RuNiCoGa [#216] by r2SCAN+rVV10 => V/N 12.1 Å3/atom
C16H14IN3O2 [#1] by r2SCAN+rVV10 => V/N 10.2 Å3/atom [experiment: volume = 10.90 Å³/atom (293 K, diffraction)]
CrO(PO4) [#9] by r2SCAN+U => V/N 11.6 Å3/atom
ZrAgCu4 [F-43m] by AM05 => V/N 13.7 Å3/atom
ordered GeSe0.25Te0.75 [#6], under uniaxial strain of +1.6% in the [100] direction by DFT (LDA) => V/N 24.7 Å3/atom
ordered ZnSn0.5Ge0.5P0.5As1.5 [#1] by DFT-PBEsol => V/N 23.0 Å3/atom
α-iron(III) oxide, at p = 10 GPa by MACE-MPA-0 (machine-learned potential) => V/N 10.2 Å3/atom [experiment: Fe2O3 (R-3c) at ambient pressure: volume = 10.04 Å³/atom (diffraction)]
Co2SiGe [P21] by SevenNet-0 (machine-learned potential) => V/N 11.7 Å3/atom
LiBi2PaO6 [#14] by DFT-r2SCAN => V/N 15.8 Å3/atom
K3Ta2AsS11 [Cc] by DFT-r2SCAN => V/N 25.6 Å3/atom [experiment: volume = 24.22 Å³/atom (100 K, diffraction)]
ε-Au3In by DFT-r2SCAN => V/N 18.4 Å3/atom [experiment: volume = 17.98 Å³/atom (diffraction)]
potassium tetrahydroborate (KBH4) [#137] by LAK => V/N 11.6 Å3/atom [experiment: volume = 12.01 Å³/atom (diffraction)]
ordered Ba2Sn0.5Ge0.5P2 [#4] by DFT-PBEsol => V/N 29.8 Å3/atom
Ba6Si [#14] by DFT-r2SCAN => V/N 55.5 Å3/atom
hexagonal close-packed palladium by PET-OMAD-S (machine-learned potential) => V/N 14.6 Å3/atom [experiment: Pd (Fm-3m): volume = 14.71 Å³/atom (diffraction)]
MgIn2GaSn2 [#72] by DFT-PBEsol => V/N 24.7 Å3/atom
Rb2TlAsF6 [#146] by DFT-r2SCAN => V/N 19.8 Å3/atom
Pt2Ag5Au5 [Pmmm], +1% uniaxial strain along [010] by DFT-PBEsol => V/N 16.5 Å3/atom
Y2AgAu3 [#164] by DFT-r2SCAN => V/N 21.3 Å3/atom
ordered Sn0.25Ge0.75O2 [#71] by DFT-r2SCAN => V/N 10.0 Å3/atom
In4AgAl3 [P4/mmm] by AM05 => V/N 20.7 Å3/atom
DyTmO2(CN2) [#156] by DFT-r2SCAN => V/N 13.5 Å3/atom
Ca6P2N [#14] by r2SCAN+rVV10 => V/N 25.1 Å3/atom
La2Zn2Sn [#71] by r2SCAN+rVV10+SOC => V/N 25.2 Å3/atom